1. CrCaNaF$_{6}$ (P6$_{3}$22, no. 182): DFT-PBEsol calculated density 3.13 g/cm³
2. WS$_{2}$ with Nb impurities at 10^19.6 cm⁻³, grown at 600 °C under conditions corresponding to 0 on a scale from anion-poor (0) to anion-rich (1): r2SCAN (remark: an upper limit) log10(compensating charge concentration [cm^-3]) 12
3. YSb (P63/mmc): r2SCAN+rVV10 transport spin polarization (negative if minority spins dominate) 0.0 %
4. ThCr2Si2-type Pd$_{2}$BaAs$_{2}$: PET-OMat-S (machine-learned potential) mean atomic volume 21.6 A^3/atom
5. LiV2F6 (R3): r2SCAN+U formation energy per atom -3.12 eV per atom
6. Sn$_{2}$OS (P4/nmm, no. 129): r2SCAN+rVV10 electron band mass 0.41 m0
7. MoAlF$_{6}$ (R$\bar{3}$, no. 148): DFT-r2SCAN maximum local magnetic moment 1.74 μB, volume magnetization μ$_{0M}$ 0.36 T, energy change from FM to the most stable non-FM ordering 0.0 meV per magnetic atom
8. TiSnSSe3 (Pm), sheet, 1 layer: r2SCAN+D3(BJ) energy of cleavage 0.32 J m-2
9. BaPd5 (P6/mmm): DFT-PBE calculated density 9.35 g/cm³, decomposition energy ΔE$_{d}$ (compound minus competing phases) -44 meV per atom, atomization energy per atom 3.76 eV per atom, electronic density of states at the Fermi level N(E$_{F}$) 1.00 per eV per atom; vs experiment: density = 9.66 g/cm³ (CaCu5 type, X-ray density, X-ray powder diffraction)
10. In$_{3}$ZnBa (I4mm, no. 107): PBEsol with the coupling to phonons electronic heat capacity coefficient γ$_{el}$ 6.10 mJ/(mol K²)
11. CuAu-ordered AlGaAs$_{2}$ (P$\bar{4}$m2, no. 115): DFT-r2SCAN electron band mass 0.16 m0
12. Zr2NbCN2 (I4mm): DFT-PBEsol formation energy per atom -1.41 eV per atom
13. SrNaPO$_{4}$ (P3m1, no. 156): DFT-r2SCAN mean atomic volume 12.8 A^3/atom
14. β-nickel monoaluminide: DFT-PBEsol bulk elastic modulus 174 GPa; vs experiment: bulk modulus = 158 GPa
15. hexagonal close-packed yttrium, P = 2 GPa: DFT-PBEsol lattice parameter a 3.534 Å, c 5.523 Å, calculated density 4.942 g/cm³, mean nearest-neighbor separation 3.434 Å, shortest Y–neighbor distance in the first coordination shell 3.434 Å, first-shell Y bond distance (max.) 3.534 Å; vs experiment: Y (P63/mmc) at ambient pressure: density = 4.457 g/cm³ (given as specific gravity); Y (α-Y, Mg type, P63/mmc) at ambient pressure: a = 3.648, c = 5.732 Å
16. Cu$_{2}$BaKP$_{2}$ (P$\bar{3}$m1, no. 164): r2SCAN+rVV10 hyperbolic bandwidth 0.34 eV, chroma 18, L* 56, red–green coordinate a* 18, colour coordinate b* 4, plasma energy (minimum over polarisation directions) 0.11 eV
17. CuMgGe (Pnma, no. 62): r2SCAN+rVV10 planar-surface α$_{s}$ 40 %, −ε$_{1}$/ε$_{2}$ at 633 nm 0.09, reflectance R at λ = 633 nm 47 %, luminous transmittance in daylight (10 nm film) 31 %, 633 nm reflectivity contrast between light polarizations 29 points, mean interband contribution to Im ε between 800 and 2500 nm 33.4
18. ZrIn$_{2}$Cl$_{6}$ (P$\bar{3}$1m, no. 162): r2SCAN+rVV10, averaged at 300 K avg. m$_{h}$* 0.69 m0
19. Sr3Co2N3 (I4/mmm): DFT-r2SCAN mean atomic volume 18.0 A^3/atom
20. Hg$_{3}$BrF$_{5}$ (Cm, no. 8): DFT-HSE06 calculated smallest direct band-gap energy E$_{g}$,dir 1.79 eV
21. α-lithium metaaluminate (R$\bar{3}$m, no. 166), -4.5% axial strain in the [0001] direction: rigid-ion Morse (force field) lowest ω$_{opt}$(Γ) (< 0 if imaginary) 341.7 1/cm
22. rock-salt magnesium selenide (Fm$\bar{3}$m, no. 225), strained +1.8% in shear between [110] and [001]: PBE0@PBE calculated band gap 3.29 eV; vs experiment: unstrained MgSe (zinc blende, F-43m): band gap = 4.05 eV (300 K)
23. SOF$_{4}$ (C2/c, no. 15): r2SCAN+rVV10 mean atomic volume 10.7 A^3/atom
24. sodium rhenate(VII) (NaReO$_{4}$) (I4$_{1}$/amd, no. 141): optB86b-vdW mean atomic volume 15.5 A^3/atom
25. PbMgF6 (R-3): r2SCAN+rVV10 formation energy per atom -2.79 eV per atom
26. ZnCd$_{2}$S$_{3}$ (I$\bar{4}$m2, no. 119), +1% axial strain in the [100] direction: DFT (LDA) hole effective mass m$_{h}$* harmonically averaged over directions 0.317 m0, strain energy 0.453 meV per atom, tension-positive uniaxial stress 0.658 GPa
27. Mo$_{2}$S$_{3}$Te (P2$_{1}$/m, no. 11), free-standing 2D crystal, 2 layers thick: r2SCAN+rVV10 surface ionization potential (IP) 6.08 eV
28. antifluorite disodium telluride, -1.6% axial strain in the [110] direction: PET-OMat-S (machine-learned potential) mean atomic volume 32.7 A^3/atom; vs experiment: unstrained Na2Te (Fm-3m): volume = 32.42 Å³/atom (diffraction)
29. Mn2Ni6H (Fm-3m), transition: Curie: PBE linear response, mean field linear-response mean-field estimate of the Curie point 982 K
30. potassium tetrabromopalladate (K$_{2}$PdBr$_{4}$) (P4/mmm, no. 123), +1% axial strain in the [001] direction: SCAN mean atomic volume 33.6 A^3/atom; vs experiment: unstrained K2PdBr4 (P4/mmm): volume = 33.79 Å³/atom (diffraction)
31. half-Heusler CoNbSb: DFT-r2SCAN calculated density 8.64 g/cm³, decomposition energy ΔE$_{d}$ (compound minus competing phases) 159 meV per atom, atomization energy per atom 4.76 eV per atom, electronic density of states at the Fermi level N(E$_{F}$) 1.14 per eV per atom; vs experiment: density = 8.866 g/cm³ (half-Heusler, polycrystal, from lattice constant, hot pressed at 1100 C, X-ray density)
32. Tl4CuI5 (I4/m): DFT-PBEsol formation energy per atom -0.42 eV per atom